First-principles data

Crystal, Space group, Case, Functional, Remark, Resistivity ρ at 300 K [uOhm cm], experiment
B2 CoAl, -, -, PBEsol, -, 3.8, resistivity = 14 μΩ cm (295 K)
L12 ScAl3, Pm-3m, +1.6% biaxial strain in the (111) plane, PBEsol, -, 7.5, -
MgTi3N4, R-3m, -, PBEsol, -, 49.3, -
Ti4RhPd, Cmmm, -, r2SCAN, -, 20.1, -
B2 ScPt, -, -, PBEsol, -, 19.3, -
AgZn3, P6_3/mmc, -, PBEsol, -, 4.9, -
hcp Mg, P63/mmc, -, r2SCAN, -, 4.1, "resistivity = 4.5 μΩ cm (HCP, 298 K)"
ordered Hf0.75Ti0.25N, Pm-3m, -, r2SCAN, -, 22.5, -
Ti, Fm-3m, at 4 GPa, PBEsol, -, 33.5, Ti (P63/mmc) at ambient pressure: resistivity = 42 μΩ cm (bulk)
LiMg, P4/mmm, "(1,1) superlattice", r2SCAN, -, 6.2, -
MoTaW2, P4mm, on the lattice of TiTaW2, PBEsol, doubtful, 4.2, -
AcNiGe2Si, I4mm, -, r2SCAN, -, 12.9, -
ScAs, Fm-3m, lattice parameters set to ScSb values, PBEsol, doubtful, 45.1, "unstrained ScAs (Fm-3m): resistivity = 219 μΩ cm (powder, 300 K, four-lead)"
BaPdP, P-6m2, -, r2SCAN, -, 29.6, -
AlB2-type VB2, P6/mmm, +0.75% uniaxial strain along [11-20], PBEsol, -, 7.7, "unstrained VB2 (AlB2 type, P6/mmm): resistivity = 16 μΩ cm (293 K)"
AuIn2, Fm-3m, "biaxial ε_∥ = +2%, (111) plane", r2SCAN, -, 8.9, "unstrained AuIn2 (Fm-3m): resistivity = 8 μΩ cm (295 K, quoted from Jan et al.)"
TiHfCO, P4/mmm, -, r2SCAN, -, 23.6, -
RuO2, P42/mnm, at 6 GPa, r2SCAN, -, 30.9, RuO2 (P42/mnm) at ambient pressure: resistivity = 35.2 μΩ cm (295 K)
shandite-type Ni3Sn2S2, -, "+2.4% strain along [0001], no Poisson relaxation", PBEsol, -, 53.7, "unstrained Ni3Sn2S2 (R-3m): resistivity = 40 μΩ cm (polycrystal, 98% dense, 300 K, Linseis LSR3-800)"
TaRe2, P-3m1, -, PBEsol, -, 13.8, -
LiPt2Zn, P4/mmm, -, PBEsol, -, 3.9, -
NiZn3, P4/mmm, on the lattice of NiCu3, PBEsol, -, 4.0, -
B19 MoIr, Pmma, -, PBEsol, -, 10.1, -
TaNbMoC2, R3m, lattice parameters set to ZrNbMoC2 values, PBEsol, -, 33.0, -
B1 YSe, -, "biaxial ε_∥ = -1%, (001) plane", PBEsol, -, 27.0, -
Be, P6_3/mmc, "+2.4% strain along [0001], no Poisson relaxation", PBEsol, doubtful, 3.9, "unstrained Be (P63/mmc): resistivity = 4.2 μΩ cm (polycrystal, commercially pure grade, up to 1.5% BeO)"
NiIr3, P4/mmm, -, PBEsol, -, 7.7, -
B2 YZn, Pm-3m, "biaxial ε_∥ = -1%, (001) plane", PBEsol, -, 66.5, "unstrained YZn (β' (ordered beta-brass type), Pm-3m): resistivity = 30 μΩ cm (single crystal, 298 K, approximate value)"
LuScAu2Ge2, P3m1, -, PBEsol, -, 72.2, -
Sn4As3, R-3m, -, r2SCAN, -, 24.1, "resistivity = 34 μΩ cm (single crystal, in the basal plane, 300 K, four-probe)"
Cu2RhAg, P3m1, -, PBEsol, -, 10.3, -
fluorite-type CoSi2, Fm-3m, external pressure of 2 GPa, r2SCAN, -, 8.6, "CoSi2 (Fm-3m) at ambient pressure: resistivity = 15 μΩ cm (single crystal, 298 K, high residual resistivity from defects)"